Calculated properties

DFT-r2SCAN run on tetragonal Ti4MoN2 (No. 139) finished: calculated band gap = 0.00 eV
DFT-r2SCAN run on Nb6RuIr5 (C2/m) finished: calculated band gap = 0.00 eV
r²SCAN+U run on monoclinic InCrF4 (No. 15) finished: calculated band gap = 1.20 eV
DFT-HSE06 run on EuCuScS3 (P21/m) finished: calculated band gap = 1.05 eV; vs experimental value: EuCuScS3 (Cmcm): band gap 1.63 eV (powder, diffuse reflectance)
PBE0 run on tetragonal ordered AuIn0.5Ga0.5S2 (No. 121) finished: calculated band gap = 1.11 eV
DFT-HSE06 run on monoclinic CaGe2VO7 (No. 5) finished: calculated band gap = 3.16 eV
DFT-r2SCAN run on cubic CuInGa (No. 216) finished: calculated band gap = 0.00 eV
HISS run on tetragonal Ni4BiSn2Sb (No. 139) finished: calculated band gap = 0.00 eV
DFT-PBEsol run on rhombohedral PtPdNi2 (No. 166), spin polarisation off finished: calculated band gap = 0.00 eV
DFT-r2SCAN run on tetragonal RbNa2TaO4 (No. 121) finished: calculated band gap = 4.60 eV
DFT-HSE06 run on Ca2TiReO6 (P21/c) finished: calculated band gap = 1.43 eV
r²SCAN+rVV10 run on C5H5BF3NO (P-1) finished: calculated band gap = 2.71 eV